Within HSE, Mn4PuS8 in R-3m, #166 is found to have a calculated band gap in one spin channel of 2.48 eV.
MgCu6Al8 in R-3, #148 was studied in r²SCAN, where its lightness in the CIE L*a*b* color space equals 81, its a* equals -1, its yellowness (b*) equals -3 and its CIE 1976 a,b chroma equals 3.
Dy2MgS4 in Pbam, #55 was studied in HSE (remark: 4f levels left out), where its calculated direct gap E_g^dir equals 1.95 eV.
Ti4C2ON in P2/m was studied in r²SCAN, where its lightness in the CIE L*a*b* color space equals 64, its a* equals 11, its yellowness (b*) equals 4 and its CIE 1976 a,b chroma equals 12.
Within r²SCAN, V2Zn3 in I4/mmm is found to have an average Bader volume of V of 12.3 Å³ and an average Bader volume of Zn of 14.9 Å³.
GeSb2Te4 in R3m (+2.4% uniaxial strain along [11-20]) was studied in rev-vdW-DF2, where its lattice parameter a equals 4.253 Å, its unit cell dimension c equals 42.27 Å, its mass density equals 6.127 g/cc, its mean nearest-neighbour distance equals 2.982 Å, its smallest first-neighbour distance of antimony equals 3.003 Å and its longest Sb bond length in the first coordination shell equals 3.199 Å. In experiments on unstrained GeSb2Te4 (stable, layered, R-3m), the density is 6.467 g/cm³ (calculated from lattice parameters).
SrSn3 in I4/mmm was studied in r²SCAN, where its elastic shear modulus equals 24 GPa and its Young's modulus equals 61 GPa.
Within LDA, ordered Si0.25Ge0.75S2 in P1, #1 (remark: doubtful: it includes the strain energy of another functional's geometry) is found to have an E_mix (ref. SiS2 and GeS2, both P21/c) of 0.554 meV/atom.
Electrons in the conduction band of Cd2GeP4 in Pnma, #62 was studied in r²SCAN+SOC (remark: The undoped crystal's own electrons and holes change the coefficient by 10 μV/K or more up to 10¹⁸ per cm³ at 900 K, and the second set's often at heavier doping and lower temperature too. Those values hang on the gap, and on giving electrons and holes the same relaxation time. r2SCAN usually makes a gap too narrow. HSE06 gives these bands a gap of 1.26 eV), where its thermoelectric power (TEP) at 300 K with doping of 1e+18 per cubic centimetre equals -495 μV/K, its thermoelectric power (TEP) at 300 K with doping of 1e+19 per cubic centimetre equals -303 μV/K, its thermoelectric power (TEP) at 300 K with doping of 1e+20 per cubic centimetre equals -138 μV/K and its thermoelectric power (TEP) at 300 K with doping of 1e+21 per cubic centimetre equals -24 μV/K.
MnB4 (manganese tetraboride) in Pnnm, #58 (300 K) was studied in r²SCAN, where its median heat-carrier MFP equals 130 nm, its κ-weighted median phonon speed equals 6.7 km s⁻¹ and its median lifetime of heat-carrying phonons equals 19 ps.
Within PET-OMat-S+D3(BJ) (machine-learned potential), AgAlSnS4 in I-4, #82 (remark: without LO-TO splitting) is found to have an ω_max(Γ) of 443 1/cm.
Within r²SCAN, BaZn6Ge2 in P4/mmm (remark: metallic, and in good metals electrons carry most of the heat) is found to have a bulk-to-shear modulus ratio of 1.78, a speed of longitudinal sound waves of 4.00 km s⁻¹, a transverse sound velocity of 2.27 km s⁻¹, a Debye sound velocity v_D of 2.52 km s⁻¹, a θ_D of 284 K and a minimum phonon thermal conductivity of 0.68 W m⁻¹ K⁻¹.
Cs2RuBr6 in Fm-3m was studied in r²SCAN+rVV10, where its electron density-of-states effective mass equals 4.2 m0, its N_c at 300 K equals 2.2e+20 cm^-3, its energy distance to the next-lowest conduction band with the same spin orientation equals 0.02 eV, its m_h* equals 4.8 m0, its m_h* (DOS) equals 4.8 m0 and its N_v at 300 K equals 2.6e+20 cm^-3.
Within r²SCAN+SOC, NpMn2 in Fd-3m, #227 is found to have a calculated E_gap of 0.0 eV.
Within r²SCAN, LiAm2O3 in Immm is found to have a lightness in the CIE L*a*b* color space of 47, an a* of 5 and a yellowness (b*) of 11.
Within r²SCAN, Co3B (tricobalt boride) in Pnma, #62 is found to have a mean atomic volume of 9 Å³/atom. When it is measured, the volume is 9.54 Å³/atom (diffraction).